| Compound | Space group | Case | measured | Method | Result |
|---|---|---|---|---|---|
| monoclinic CuO | C2/c | - | electronic permittivity 6.45 (polycrystal, ellipsometry) | r2SCAN+U with independent particles and r2SCAN+U's gap | spread of the onset of absorption between polarisations 0.11 eV; electronic permittivity by independent particles 6.72; absorption coefficient at 589 nm 6.86 per μm; limiting solar efficiency of a film 30 nm thick 7.8 % |
| HP-Bi2O3 | P31c, no. 159 | - | - | r2SCAN with independent particles and HSE06's gap | spread of the onset of absorption between polarisations 0.42 eV; electronic permittivity by independent particles 5.87; limiting solar efficiency of a film 500 nm thick 5.8 %; absorption coefficient at 589 nm 0.00 per μm |
| Cu2SiS3 | Cmc21, no. 36 | gap: HSE06, wavelength: 589, thickness: 500 | - | r2SCAN with independent particles and HSE06's gap | spread of the onset of absorption between polarisations 0.34 eV; absorption coefficient at 589 nm 0.00 per μm; limiting solar efficiency of a film 500 nm thick 4.8 %; electronic permittivity by independent particles 7.00 |
| KIn3Se3 | Pnnm, no. 58 | - | - | r2SCAN with independent particles and HSE06's gap | spread of the onset of absorption between polarisations 0.49 eV; electronic permittivity by independent particles 8.55; limiting solar efficiency of a film 500 nm thick 29.9 %; absorption coefficient at 589 nm 11.19 per μm |